## K3SbO4 in P2/c
HSE06 hybrid DFT results
theoretical VBM–CBM gap: 3.83 eV

## Zn5SeS4 in I-4m2, interstitial S
HSE06 hybrid DFT results
(1+/0) level relative to the valence band maximum: 0.42 eV
(1+/0) level's depth below the conduction band minimum: 2.62 eV
(0/2-) level relative to the valence band maximum: 3.04 eV
(0/2-) level's depth below the conduction band minimum: 0.01 eV

## La4FeSn8 in Pmm2
r2SCAN meta-GGA results
size of the spin moment per iron atom with spin-orbit interaction included: 2.68 μ_B

## Ca2Ni4Ge3 in Cmce
r2SCAN meta-GGA results
Drude plasma energy ħΩ_p: 3.51 eV
RMS Fermi velocity: 3.58 ×10⁵ m/s
electrical resistivity times electron MFP: 15.7 ×10⁻¹⁶ Ω m²
minimum plasma energy ħω_p: 3.29 eV
largest principal plasma frequency: 3.86 eV
ρλ product along the best axis: 14.0 ×10⁻¹⁶ Ω m²

## Hf7B2 in P-6m2, no spin
r2SCAN meta-GGA results
ΔE_f: -0.34 eV per atom

## amorphous C50H50 at 1.738 g/cm³
r²SCAN+rVV10 results
remark: a learned potential made the glass; this method failed its lab check; its conductivities tend to be low
κ_AF at 300 K: 0.878 W m-1 K-1
thermal diffusivity α at 300 K: 0.463 mm²/s

## ordered In0.25Al0.75P0.25As0.75 in Pmm2
HSE06 hybrid DFT results
theoretical largest energy gap near the Fermi level: 1.885 eV
theoretical E_gap (HOMO-LUMO): 1.885 eV

## Pb4SnSe5 in C2/m, (110) surface, 8.1 Å film
N12 results
valence band maximum below the vacuum level: 4.40 eV

## LaY2NC2 in P-3m1, under biaxial strain of +2% in the (0001) plane, other dimensions fixed
r2SCAN meta-GGA results
lowest optical-branch frequency at the BZ center (negative for an imaginary mode): 96.54 cm-1

## Ru2Co2NiAl5, (11-20) film, about 8 Å thick (on the ordered crystal's own axes), with Ga for the outermost Al
vdW-DF3-opt1 results
work function φ: 5.00 eV

## LaBi3Te6 in P2_1/m, substitutional Mg impurity at the La site (Mg(La))
DD-RSH-CAM results
remark: further charges may be stable
(1+/1-) level relative to the valence band maximum: 0.22 eV
(1+/1-) level's depth below the conduction band minimum: 0.85 eV

## BaSn2I6 in R-3m
r²SCAN+rVV10 shifted to the HSE06 gap results
theoretical onset–gap separation (E_onset − E_gap): 0.46 eV
optical absorption edge at 10 μm⁻¹ (direct transitions only): 3.44 eV
direct optical absorption coefficient α at λ = 589 nm: 0.00 per μm
maximum theoretical PV efficiency for a 0.5-micrometer-thick absorber (direct absorption only): 7.2 %

## MoPt2Se6 in C2/m
rev-vdW-DF2 results
ΔE_f: -0.27 eV per atom

## BaAg2TiSe3S in P1, electron transport
HSE06+SOC results
maximum power factor divided by relaxation time at 300 K: 7.9 ×10¹⁰ W/(m K² s)
maximum power factor divided by relaxation time at 600 K: 23 ×10¹⁰ W/(m K² s)
maximum power factor divided by relaxation time at 900 K: 30 ×10¹⁰ W/(m K² s)

## 2H-molybdenum diselenide in P6_3/mmc, Mo self-interstitial (Mo(i))
HSE06 hybrid DFT results
remark: The perfect crystal gains by a distortion that a defect or a carrier set off in another calculation, so it is probably unstable at 0 K, and these numbers are for the undistorted form
(3+/2+) level relative to the valence band maximum: 0.12 eV
(3+/2+) level's depth below the conduction band minimum: 1.36 eV
(2+/1+) level relative to the valence band maximum: 0.94 eV
(2+/1+) level's depth below the conduction band minimum: 0.54 eV
(1+/0) level relative to the valence band maximum: 1.30 eV
(1+/0) level's depth below the conduction band minimum: 0.18 eV

## ordered Ba0.5Sr0.5RhIn2 in Amm2
r2SCAN meta-GGA results
bulk elastic modulus: 51 GPa

## ordered Sc0.25In0.5Ga0.25N in Pmm2
SevenNet-0 (machine-learned potential) results
lowest optical-branch frequency at the BZ center (negative for an imaginary mode): -145.2 cm-1

## strontium dialuminate in C2/c, substitutional Na impurity at the Sr site (Na(Sr)), 1/4 substitution
WC results
theoretical largest energy gap near the Fermi level: 3.817 eV
theoretical E_gap (HOMO-LUMO): 0.406 eV
experiment: SrAl4O7 (C2/c): optical gap = 5.11 eV (powder, doped with 15% Dy3+, combustion synthesis, UV absorption)

## RbLiSiAs2 in C2/m
r²SCAN+rVV10 shifted to the HSE06 gap results
theoretical onset–gap separation (E_onset − E_gap): 0.29 eV
optical absorption edge at 10 μm⁻¹ (direct transitions only): 2.65 eV
direct optical absorption coefficient α at λ = 589 nm: 2.5 per μm
maximum theoretical PV efficiency for a 0.5-micrometer-thick absorber (direct absorption only): 14.2 %

## C12H8Cu2N4S3 in P2/c
r²SCAN+rVV10 results
zz component of the Cu electric-field-gradient tensor in its principal axis system: -6.36 ×10²¹ V/m²
electric field gradient asymmetry η at the copper nucleus: 0.52
Cu quadrupolar coupling constant C_Q (absolute value): 33.8 MHz
highest nuclear quadrupole resonance frequency of copper: 17.7 MHz

## Cs2YbCl4 in I4/mmm
r²SCAN+rVV10 results
first moment of the normalized cesium partial phonon density of states: 51 cm-1
first moment of the normalized ytterbium partial phonon density of states: 92 cm-1
first moment of the normalized chlorine partial phonon density of states: 132 cm-1

## BaPt2P in I41/amd
r2SCAN meta-GGA results
a-axis length: 5.249 Å
c-axis length: 15.19 Å
crystal density: 8.861 g cm⁻³
⟨d_NN⟩: 2.605 Å
smallest first-neighbour distance of barium: 3.495 Å
longest Ba bond length in the first coordination shell: 3.712 Å

## DyIrSi3 in I4mm
r2SCAN meta-GGA results
remark: 4f levels left out
theoretical band gap with SOC: 0.00 eV

## BaAuF6 in P-1
HSE06 hybrid DFT results
theoretical VBM–CBM gap: 2.60 eV

## C30H18N4O6 in P1
r²SCAN+rVV10 results
mean Bader charge on carbon atoms: 0.16 e
mean Bader charge on hydrogen atoms: 0.09 e
mean Bader charge on oxygen atoms: -0.73 e
mean Bader charge on nitrogen atoms: -0.48 e

## Fm-3m BaTe(100) on I4/mcm BaTe2(112)
r²SCAN+rVV10 results
ideal work of separation: 0.481 J/m^2
shortest interfacial contact distance: 3.44 Å
interface dipole potential: -0.337 eV

## UPdGa5 in P4/mmm
r2SCAN meta-GGA results
density of states at the Fermi level: 0.42 per eV per atom

## Fddd TiSi2 (010) grown on P6_3mc InN (11-20)
r²SCAN+rVV10 results
remark: this method failed a lab check: work of separation
ideal work of separation: 2.52 J/m^2

## CaCoPdGe2 in I-4m2
r2SCAN meta-GGA results
theoretical VBM–CBM gap: 0.00 eV

## ordered In0.5Ga1.5NAs in P3m1
r2SCAN meta-GGA results
remark: without LO-TO splitting
highest optical phonon frequency at Γ: 614 cm-1

## 2H-WSe2 in P63/mmc, -0.5% uniaxial strain along [11-20]
MACE-MPA-0+D3(BJ) (machine-learned potential) results
cell volume per atom: 20.5 Å3/atom
experiment: unstrained WSe2 (P63/mmc): volume = 20.26 Å³/atom (diffraction)

## Pb2Fe2OS2F2 in I4/mmm, biaxial ε_∥ = -3%, (001) plane
BEEF-vdW results
density of electronic states g(E) within roughly 0.2 eV on either side of the Fermi level: 0.381 states/eV per atom
spin polarization ratio near the Fermi energy: -44.69 %
maximum local spin moment: 3.339 μ_B
strain energy per atom: 16.10 meV per atom
average in-plane normal stress (+ tensile, − compressive): -4.963 GPa